r2SCAN predicts that AlCu<sub>3</sub>Ge<sub>4</sub>Sr<sub>2</sub> in P-4m2 has a highest phonon energy of 39 meV.

r2SCAN gives Mo<sub>2</sub>Ti<sub>3</sub>Zn in Cmmm a resistivity times mean free path along worst axis of 13.7 ×10⁻¹⁶ Ω m².

r2SCAN predicts that Cu<sub>2</sub>NiS<sub>4</sub> in Imma has a nearest neighbours (Cu–S) of 2.23 Å and a nearest neighbours (Ni–S) of 2.28 Å.

r2SCAN+rVV10 predicts that SrHfSb2 in R-3m has a colour CIELAB (L*) of 66, a colour CIELAB (a*) of 12, a colour CIELAB (b*) of 4 and a colour CIELAB (C*) of 13.

PBEsol gives CuPdRhZr in Pmmm a lowest optical phonon at the zone centre (negative if imaginary) of 145.1 cm⁻¹, an electron-phonon coupling constant λ of 0.102 and an electrons' mean free path at 300 K of 32.65 nm.

r2SCAN+rVV10 gives C<sub>6</sub>H<sub>8</sub>NO<sub>3</sub>P in P2<sub>1</sub> a volume of 9.4 Å³ per atom. Measurements on C6H8NO3P (P21) find a volume of 9.73 Å³/atom (200 K, diffraction).

r2SCAN predicts that Ag2AlAsS4 in P1 has a strongest infrared line of 503 cm-1, a strongest infrared line's intensity of 519 km/mol, a total infrared intensity of 2636 km/mol and a highest polar longitudinal frequency of 526 cm-1.

r2SCAN+U gives BaYCoMnO5 in P4mm a plasma frequency of 2.30 eV, a rms Fermi velocity of 4.85 ×10⁵ m/s, a resistivity times mean free path of 46.3 ×10⁻¹⁶ Ω m², a lowest plasma frequency of 0.05 eV, a highest plasma frequency of 2.82 eV and a resistivity times mean free path along best axis of 30.9 ×10⁻¹⁶ Ω m².